DFT results

B1 RbF, on the r2SCAN structure / DD-r2SCANH with spin-orbit coupling / theoretical band-gap energy: 11.14 eV; vs measured: band gap 10.4 eV
chromium tin molybdenum oxide CrSnMoO₆ [P4₂nm, #102], at 300 K / r2SCAN+U / κ_ph: 23 W/m-K / isotopically pure lattice thermal conductivity: 24 W/m-K / lattice thermal conductivity including grain-boundary scattering (100 nm grains): 11 W/m-K / thermal diffusivity α (lattice only): 8.5 mm²/s / isochoric volumetric heat capacity: 2.72 MJ/(m³ K) / anharmonic phonon linewidth as a percentage of phonon frequency (weighted by heat capacity): 0.91
WC–N-terminated diamond(111) interface / r2SCAN with HSE06 band edges (remark: this method failed its lab check) / n-type Schottky barrier height: 3.27 eV / p-type Schottky barrier height: 2.03 eV
Cs2PdClF3 [Amm2] / r2SCAN meta-GGA / V_zz(Cs): 7.14 ×10²¹ V/m² / cesium electric field gradient (EFG) asymmetry parameter: 0.34 / absolute value of the nuclear quadrupole coupling constant of cesium: 0.592 MHz / highest Cs NQR frequency: 0.125 MHz / V_zz(Cl): 18.9 ×10²¹ V/m² / chlorine electric field gradient (EFG) asymmetry parameter: 0.04
Sn₃S₅Se [P31m, #157], 2D form, 2 layers / r2SCAN+D3(BJ) / cleavage energy E_cl: 0.30 J/m^2
Sr-Sn compound SrSn [Cmcm, #63] / r2SCAN meta-GGA / Sr-4d N(E_F) per eV per Sr atom: 0.40 / Sn-5s N(E_F) per eV per Sn atom: 0.029 / Sn-5p N(E_F) per eV per Sn atom: 0.27
silver cobalt oxide AgCoO₂ [P6₃/mmc, #194] / r2SCAN+U / c_V(298 K): 0.366 J g⁻¹ K⁻¹
CdGe₂VO₆ [R3, #146] / r2SCAN+U (remark: the magnetic order is undecided) / largest site-resolved magnetic moment: 2.26 Bohr magnetons / saturation magnetic polarisation J_s: 0.00 T / lowest energy among non-FM spin configurations, referenced to FM: -1 meV per magnetic atom
La₄GeSe₃ [I4/mmm, #139] / r2SCAN meta-GGA / volume per atom: 29.2 Å3/atom
Co-In compound Co₅In [Cmmm, #65] / r2SCAN meta-GGA / V_zz(In): 0.63 ×10²¹ V/m² / indium electric field gradient (EFG) asymmetry parameter: 0.27 / absolute value of the nuclear quadrupole coupling constant of indium: 11.8 MHz / highest In NQR frequency: 1.96 MHz
Cs2Al2O(PO4)2 [P-1], at 300 K / r2SCAN meta-GGA / median speed of the phonons responsible for heat conduction along the easiest heat-flow direction: 1.9 km s⁻¹
(NH₄)₃KCu₂Cl₈·4H₂O [P-4, #81] / r2SCAN+rVV10 / Cu atomic magnetic moment μ(Cu): 0.67 Bohr magnetons
Ag-Co compound Ag₃Co₅ [Pmm2, #25] / DFT (PBEsol) / ρ_calc: 9.962 g/cm^3 / average distance from each atom to its closest neighbor: 2.489 Å / a-axis length: 2.617 Å / unit cell dimension b: 8.491 Å / lattice parameter c: 4.638 Å / avg. NN distance at the Ag site (12 neighbors): 2.663 Å
KAg2CuCl6 [P1] / r2SCAN+U+rVV10 / average Bader volume of K: 21.0 Å³ / average Bader volume of Ag: 18.4 Å³ / average Bader volume of Cu: 12.4 Å³ / average Bader volume of Cl: 28.4 Å³
FeAsO₂Cl [P2₁/m, #11] / r2SCAN+U / electron DOS mass m_de: 13 m₀ / CB effective density of states at room temperature: 1.2e+21 cm^-3 / energy separation to the next conduction band of the same spin: 0.00 eV / hole mass: 2.2 m₀ / density of states effective mass of holes: 2.6 m₀ / effective density of states in the valence band at room temperature: 1.1e+20 cm^-3
C4H4N2O2 [Pbca] / HSE06 hybrid DFT / theoretical smallest direct gap: 6.25 eV / theoretical band-gap energy (incl. SOC): 6.25 eV
scandium hafnium nitride Sc₄HfN₅ [Immm, #71], neutral Hf vacancy defect (VHf), Hf-rich / r2SCAN meta-GGA / energy of formation with atoms fixed at their unrelaxed positions: 7.49 eV / net moment change: 0.0 Bohr magnetons
BaSeO₄ [I4₁/a, #88] / r2SCAN meta-GGA / compression modulus: 66 GPa
Tl₂CoGeO₆ [R3, #146] / HSE06 hybrid DFT / theoretical smallest direct gap: 0.99 eV / theoretical band-gap energy (incl. SOC): 0.98 eV
film of Mo₃Ge(110) on TiPtGe(110) / r2SCAN+rVV10 / minimum interfacial distance: 2.55 Å / potential step due to the interface dipole: -0.30 eV
BiCuOTe (201) [P4/nmm, #129] / DFT (PBEsol) / surface formation energy: 0.44 J/m^2
GeSi₁₁ [C222, #21], As atom occupying a Ge lattice site (AsGe), 1 in 4 / DFT (PBEsol) / theoretical max. energy gap near E_F: 0.409 eV / theoretical HOMO-LUMO gap: 0.000 eV
α-PbO2-type SnO2 [Pbcn] / MS-B86bl / theoretical min. direct gap: 1.442 eV; vs measured: SnO2 (Pbcn): band gap 3.74 eV (film, optical transmission)
amorphous SiN₁.₀₈₃ (ρ = 2.982 g/cm³) / r2SCAN+rVV10 (remark: a learned potential made the glass) / phonon heat capacity C_v(500 K) in the harmonic approximation: 0.947 J g⁻¹ K⁻¹ / phonon heat capacity C_v(600 K) in the harmonic approximation: 1.01 J g⁻¹ K⁻¹